Computed values

| crystal | space group | case | lab value | functional | volume per atom [Å³/atom] |
|---|---|---|---|---|---|
| Li2ZnSn2 | I41/amd | - | - | r2SCAN | 20 |
| ordered SrMg$_{1.5}$Zn$_{0.5}$ | R-3m | - | - | r2SCAN | 29 |
| ordered NiIn$_{0.2}$Al$_{0.8}$ | P4/mmm | - | - | r2SCAN | 12 |
| VSn$_{2}$S$_{4}$Te$_{2}$ | Cm | - | - | rev-vdW-DF2 | 24 |
| FeRh$_{4}$La$_{2}$P$_{3}$ | P-4m2 | - | - | r2SCAN | 17 |
| ordered WNbGe$_{0.5}$Si$_{3.5}$ | P4mm | - | - | HSE12 | 14 |
| MoNb$_{4}$ | I4/m | biaxial ε$_{∥}$ = +1%, (001) plane | - | HSEsol | 17 |
| Cu$_{2}$TiP | I4$_{1}$/amd | - | - | r2SCAN | 13 |
| Hf2Zr2GeSi | C2 | - | - | SG4 | 19 |
| Al$_{4}$NiRhRu$_{2}$ | Pmm2 | uniaxial strain ε = -1% along [100] | - | vdW-DF2 | 14 |
| FeNbO4 | I-4m2 | - | FeNbO4 (P2/c): volume 10.82 Å³/atom (diffraction) | r2SCAN+U | 12 |
| RuGaSr$_{2}$O$_{6}$ | Fm-3m | - | - | r2SCAN | 12 |